Simulation summary

| Crystal | Space group | Functional | Result | experiment |
|---|---|---|---|---|
| MnAc2SiO6 | Fm-3m, cubic | r2SCAN | density 8.69 g/cm³; energy above competing phases 73 meV/atom; cohesive energy 6.38 eV/atom | - |
| Tc2AlSi | Fm-3m | PBE | density 7.72 g/cm³; energy above competing phases 176 meV/atom; cohesive energy 5.79 eV/atom; states at Fermi level 0.89 per eV per atom | - |
| Sb2AsBr2 | C2/m | r2SCAN+rVV10 | density 4.94 g/cm³; energy above competing phases 44 meV/atom; cohesive energy 2.64 eV/atom | - |
| OsErSi | P-62m, hexagonal | r2SCAN | density 12.58 g/cm³; states at Fermi level 0.261 per eV per atom | - |
| PdSrCl6 | C2/c, monoclinic | r2SCAN+rVV10 | density 3.43 g/cm³; energy above competing phases -37 meV/atom; cohesive energy 3.27 eV/atom | - |
| Ru4VLaGe3 | I4mm, tetragonal | r2SCAN | density 9.19 g/cm³; cohesive energy 5.63 eV/atom; states at Fermi level 0.518 per eV per atom | - |
| IrLaGe2 | Cmcm, orthorhombic | r2SCAN | density 9.48 g/cm³; energy above competing phases -24 meV/atom; cohesive energy 5.59 eV/atom; states at Fermi level 0.48 per eV per atom | - |
| MgHfF6 | Fm-3m | r2SCAN | density 4.18 g/cm³; energy above competing phases -10 meV/atom; cohesive energy 5.66 eV/atom | - |
| WUO6 | Fm-3m, cubic | r2SCAN | density 6.84 g/cm³; cohesive energy 6.52 eV/atom | - |
| Cu3Si (tricopper silicide) | Pmmn, orthorhombic | PBEsol | density 7.87 g/cm³; states at Fermi level 0.26 per eV per atom | - |
| SnMn4Sb3 | P6_3/mmc, hexagonal | r2SCAN | density 6.83 g/cm³; energy above competing phases 7 meV/atom; cohesive energy 3.16 eV/atom; states at Fermi level 0.41 per eV per atom | - |
| ZrRb2As2 | Ibam, orthorhombic | r2SCAN+rVV10 | density 3.77 g/cm³; energy above competing phases 8 meV/atom; cohesive energy 3.60 eV/atom | - |
| CuIrSc2 | Fm-3m, cubic | r2SCAN | density 8.58 g/cm³; energy above competing phases -16 meV/atom; cohesive energy 5.51 eV/atom; states at Fermi level 0.52 per eV per atom | - |
| orthorhombic perovskite VNdO3 | - | r2SCAN+U | density 6.79 g/cm³; energy above competing phases -109 meV/atom | density = 6.868 g/cm³ (perovskite, from unit-cell volume) |
| NaSiBO4 | I-4 | r2SCAN | density 2.80 g/cm³; cohesive energy 5.99 eV/atom | - |
| PbFBr | P4/nmm, tetragonal | PBE | density 7.067 g/cm³; mean distance to the nearest neighbour 2.784 Å; lattice constant a 4.156 Å; lattice constant c 8.330 Å; mean distance from the Br site to its 13 nearest neighbours 3.602 Å | a = 4.18, c = 7.59 Å |
| MoNi | Pm-3m, cubic | PBEsol | density 9.922 g/cm³; mean distance to the nearest neighbour 2.562 Å; lattice constant a 2.958 Å; mean distance from the Ni site to its 8 nearest neighbours 2.562 Å | - |
| Zn3Mo | P6_3/mmc, hexagonal | PBEsol | density 8.726 g/cm³; mean distance to the nearest neighbour 2.672 Å; lattice constant a 5.352 Å; lattice constant c 4.481 Å; mean distance from the Zn site to its 12 nearest neighbours 2.699 Å | - |
| PbGd3C | Pm-3m, cubic | r2SCAN | density 9.36 g/cm³; energy above competing phases -92 meV/atom; cohesive energy 5.13 eV/atom; states at Fermi level 0.32 per eV per atom | - |
| RhH2 (rhodium dihydride) | Pnnm, orthorhombic | r2SCAN | density 7.92 g/cm³; energy above competing phases 54 meV/atom; states at Fermi level 0.38 per eV per atom | - |
| SnCoF6 | R-3, rhombohedral | PBE | density 4.14 g/cm³; energy above competing phases -73 meV/atom; cohesive energy 4.08 eV/atom | - |
| VCrTe2I | Pnma, orthorhombic | r2SCAN+rVV10 | density 6.09 g/cm³; cohesive energy 3.61 eV/atom | - |
| Sn3Sr2Na | Cmcm, orthorhombic | r2SCAN+rVV10 | density 4.60 g/cm³; energy above competing phases 13 meV/atom; cohesive energy 3.20 eV/atom; states at Fermi level 0.23 per eV per atom | - |
| MnBe3O5 | P31m, trigonal | r2SCAN+U | density 3.83 g/cm³; energy above competing phases 61 meV/atom | - |
| Co8Fe4Y | I4/mmm, tetragonal | r2SCAN | density 8.04 g/cm³; energy above competing phases 75 meV/atom; cohesive energy 4.76 eV/atom; states at Fermi level 0.87 per eV per atom | - |
| In4S3 | Pnnm, orthorhombic | r2SCAN | density 5.05 g/cm³; energy above competing phases 17 meV/atom; cohesive energy 3.23 eV/atom | - |
| Mn2SbO6 | P42/mnm | r2SCAN | density 5.81 g/cm³; cohesive energy 4.75 eV/atom; states at Fermi level 0.12 per eV per atom | - |
| Bi2Pt2Ba3I | P6_3/mmc, hexagonal | r2SCAN+rVV10 | density 8.16 g/cm³; energy above competing phases 5 meV/atom; cohesive energy 4.36 eV/atom; states at Fermi level 0.33 per eV per atom | - |
| VCl2F2 | I4/mmm, tetragonal | r2SCAN+rVV10 | density 2.66 g/cm³; energy above competing phases 14 meV/atom; cohesive energy 4.15 eV/atom | - |
| BiLiO2 | Pmn2_1, orthorhombic | r2SCAN | density 7.05 g/cm³; energy above competing phases 48 meV/atom; cohesive energy 3.94 eV/atom | - |
| SrHgC2O6 | P2_1/c, monoclinic | r2SCAN | density 4.79 g/cm³; energy above competing phases -4 meV/atom; cohesive energy 5.20 eV/atom | - |
| B2 MgLa | - | r2SCAN | density 4.30 g/cm³; energy above competing phases -8 meV/atom; cohesive energy 2.95 eV/atom | - |